compound, space group, case, method, remark, result, experiment
Sn2InCsTe6, P-31m, -, r2SCAN+rVV10, -, V/N 42.0 Å³/atom, -
V5S4, I4/m, -, r2SCAN, the magnetic order is undecided, maximum local magnetic moment 0.05 μB; J_s 0.02 T; absolute spin polarisation at the Fermi level 7 %, -
LaOF, F-43m, -, PBEsol, -, low-frequency dielectric constant 15.8, -
Pd2SrGe2, I4/mmm, "point defect V_Pd×, 25-site supercell", PBE, -, DOS near E_F (about ±0.4 eV) 0.553 states/eV per atom, -
MnRbBr2Cl2, R-3, -, PBE, -, maximum local magnetic moment 3.46 μB; J_s 0.23 T; energetic preference for ferromagnetism over the lowest-lying alternative ordering 57 meV per magnetic atom, -
α-Ta, -, -, PBE, -, V/N 18.3 Å³/atom, volume 18.01 Å³/atom (diffraction)
Al2CaGe2, P-3m1, -, optB88-vdW, -, enthalpy of formation -0.49 eV per atom, -
MoNbO4, P2_1, -, r2SCAN, the magnetic order is undecided, maximum local magnetic moment 0.49 μB; J_s 0.00 T; absolute spin polarisation at the Fermi level 0.0 %; energetic preference for ferromagnetism over the lowest-lying alternative ordering -3 meV per magnetic atom, -
GeSi2O6, C2, -, LDA, -, calculated band-gap energy 4.38 eV, -
Al3InAs4, P-43m, -, r2SCAN, -, V/N 24.1 Å³/atom, -
TiSiC2, P3m1, -1% [0001] uniaxial strain, PBE, -, V/N 11.8 Å³/atom, -
WReB, Ima2, -, r2SCAN, -, density 17.77 g/cc; energy relative to the most stable decomposition products 9 meV per atom; cohesion energy 7.50 eV per atom; DOS(E_F) 0.48 per eV per atom, -
ZnCl2, -, two-dimensional structure, PBEsol, -, a-axis length 3.521 Å; mean distance to the closest neighbouring atom 2.446 Å; distance between the outermost atomic planes 2.720 Å, -
Y2Tl, P63/mmc, -, r2SCAN+rVV10, -, density 7.58 g/cc; energy relative to the most stable decomposition products 25 meV per atom; cohesion energy 4.10 eV per atom; DOS(E_F) 0.79 per eV per atom, -
hexagonal CdTe, -, -, a fit to the RPA's screening (on r2SCAN's bands), -, inverse screening length 1.13 Å⁻¹, -
VTiSi2, P4/mmm, -, LDA, -, V/N 14.6 Å³/atom, -
ZnY2Sb4, I-4m2, ISPIN = 1, r2SCAN, -, V/N 26.6 Å³/atom, -
Hf2ScSe6, P-31m, -, r2SCAN+rVV10, -, density 6.53 g/cc; energy relative to the most stable decomposition products 61 meV per atom; cohesion energy 5.28 eV per atom; DOS(E_F) 0.31 per eV per atom, -
Ti2CuSe4, C2/m, -, r2SCAN+rVV10, the magnetic order is undecided, magnetic moment 0.11 μ_B/atom, -
MgTe, F-43m, "point defect Bi_Te, on 1 of 16 sublattice sites", PBE, -, net spin magnetisation per cell 0.996 μB; maximum site-projected spin moment 0.268 μB, -
HfPaBa2O6, Fm-3m, -, PBE, -, enthalpy of formation -3.23 eV per atom, -
InMgLi, Pmma, -, PBEsol, -, density 3.95 g/cc; DOS(E_F) 0.31 per eV per atom, -
Ta2O3BrCl3, Cm, -, r2SCAN+D4, -, enthalpy of formation -2.27 eV per atom, -
Pb2OsH6, Fm-3m, -, r2SCAN+rVV10, -, density 9.58 g/cc; energy relative to the most stable decomposition products 116 meV per atom; cohesion energy 3.09 eV per atom, -